Calculated properties

cubic palladous chloride (PdCl2) in Pa3̄, cubic / PBEsol+DMFT / electronic specific heat coefficient C_el/T: 8.337 mJ/(mol K²)
monoclinic SnNbHfS₆ in Cm, monoclinic / PBEsol+DMFT / electronic specific heat coefficient C_el/T: 6.858 mJ/(mol K²)
orthorhombic Zn₂Pt₂IrNiTa₂ in C222, orthorhombic / PBEsol+DMFT / electronic specific heat coefficient C_el/T: 18.456 mJ/(mol K²)
tetragonal Ir₈Fe in I4/mmm, tetragonal / PBEsol+DMFT / electronic specific heat coefficient C_el/T: 27.720 mJ/(mol K²)
tetragonal AlNb₂W in P4/mmm, tetragonal / PBEsol+DMFT / electronic specific heat coefficient C_el/T: 7.896 mJ/(mol K²)
tetragonal Ru₅TaSi₄ in P4/mmm, tetragonal, under an applied pressure of 8 GPa / PBEsol+DMFT / electronic specific heat coefficient C_el/T: 8.26 mJ/(mol K²)
Pd2AgGe in P4/mmm / PBEsol+DMFT (remark: doubtful: the k-mesh, or the interpolation on it, may be too coarse) / electronic specific heat coefficient C_el/T: 6.892 mJ/(mol K²)
CsCl-type RuTi / PBEsol+DMFT / electronic specific heat coefficient C_el/T: 1.316 mJ/(mol K²)
monoclinic NbZrSe₄ in P2/m, monoclinic, -3% axial strain in the [001] direction / PBEsol+DMFT / electronic specific heat coefficient C_el/T: 7.254 mJ/(mol K²)
tetragonal Ni₃PtSi₂ in P4mm, tetragonal / PBEsol+DMFT / electronic specific heat coefficient C_el/T: 2.766 mJ/(mol K²)
cubic manganese monogermanide (MnGe) in P2₁3, cubic, +2% (111) biaxial strain, out-of-plane dimension fixed / PBEsol+DMFT / electronic specific heat coefficient C_el/T: 26.08 mJ/(mol K²) [experimental value: unstrained MnGe (P213): Sommerfeld coefficient = 16 mJ/(mol K²)]
hexagonal GaNiPtSc in P6̄m2, hexagonal / PBEsol+DMFT / electronic specific heat coefficient C_el/T: 7.232 mJ/(mol K²)
orthorhombic NiSrGe₂ in Cmcm, orthorhombic / PBEsol+DMFT / electronic specific heat coefficient C_el/T: 5.324 mJ/(mol K²)
NiAs-type titanium monosulphide (TiS), (112̄0) face, 4.8 Å slab / PBEsol+DMFT / electronic specific heat coefficient C_el/T: 7.482 mJ/(mol K²)
orthorhombic Ni₁₄MoV in Imm2, orthorhombic / PBEsol+DMFT / electronic specific heat coefficient C_el/T: 41.82 mJ/(mol K²)
tetragonal Co₄Ir in I4/m, tetragonal, (101) face, 8.9 Å slab / PBEsol+DMFT / electronic specific heat coefficient C_el/T: 89.10 mJ/(mol K²)
tetragonal Ga₂Ti₂Y in I4/mmm, tetragonal, (100) face, 4.0 Å slab / PBEsol+DMFT / electronic specific heat coefficient C_el/T: 40.365 mJ/(mol K²)
orthorhombic Pt₂Fe₃Rh₂Ir in Fmmm, orthorhombic, at the lattice parameters of IrRh₂Fe₃Co₂ / PBEsol+DMFT / electronic specific heat coefficient C_el/T: 74.400 mJ/(mol K²)
orthorhombic CoMn₅ in Pmmm, orthorhombic / PBEsol+DMFT / electronic specific heat coefficient C_el/T: 23.364 mJ/(mol K²)
orthorhombic Al₂PtCo₃Ir₂ in Pmmm, orthorhombic / PBEsol+DMFT / electronic specific heat coefficient C_el/T: 47.752 mJ/(mol K²)
tetragonal Al₂NiIr₂CrTi₂ in P4̄m2, tetragonal, at the lattice parameters of Ti₂CrIr₂NiGa₂ / PBEsol+DMFT / electronic specific heat coefficient C_el/T: 29.712 mJ/(mol K²)
tetragonal WNb₇ in I4/mmm, tetragonal / PBEsol+DMFT / electronic specific heat coefficient C_el/T: 25.304 mJ/(mol K²)
monoclinic TiAsSe₄ in P2/m, monoclinic / PBEsol+DMFT / electronic specific heat coefficient C_el/T: 6.564 mJ/(mol K²)
monoclinic Cu₂Y₂O₅ in C2/m, monoclinic / PBEsol+DMFT (remark: doubtful: the run may have ended in a false, metastable or unconverged electronic or spin state) / electronic specific heat coefficient C_el/T: 31.734 mJ/(mol K²)
orthorhombic V₄CN₃ in Cmm2, orthorhombic / PBEsol+DMFT / electronic specific heat coefficient C_el/T: 17.152 mJ/(mol K²)
Co2Sn3Pb in Fmm2, at 8 GPa / PBEsol+DMFT / electronic specific heat coefficient C_el/T: 9.150 mJ/(mol K²)
Ti3InN in Pm-3m, +1% biaxial strain in the (001) plane / PBEsol+DMFT / electronic specific heat coefficient C_el/T: 13.850 mJ/(mol K²)
TaIrCo4 in F-43m, +1.5% biaxial strain in the (001) plane / PBEsol+DMFT / electronic specific heat coefficient C_el/T: 76.86 mJ/(mol K²)
copper(II) niobate (CuNb2O6), (100)-oriented film, film thickness ~11 Å, plane indexed on the ordered lattice, Se replacing the outermost O atoms / PBEsol+DMFT / electronic specific heat coefficient C_el/T: 5.202 mJ/(mol K²)
Co2AgS4 in Fd-3m / PBEsol+DMFT / electronic specific heat coefficient C_el/T: 11.669 mJ/(mol K²)
tetragonal In₄AgNi in P4/nbm, tetragonal, 1/1 superlattice / PBEsol+DMFT / electronic specific heat coefficient C_el/T: 6.876 mJ/(mol K²)
orthorhombic Ni₂NbHf₃ in Fmm2, orthorhombic / PBEsol+DMFT / electronic specific heat coefficient C_el/T: 14.478 mJ/(mol K²)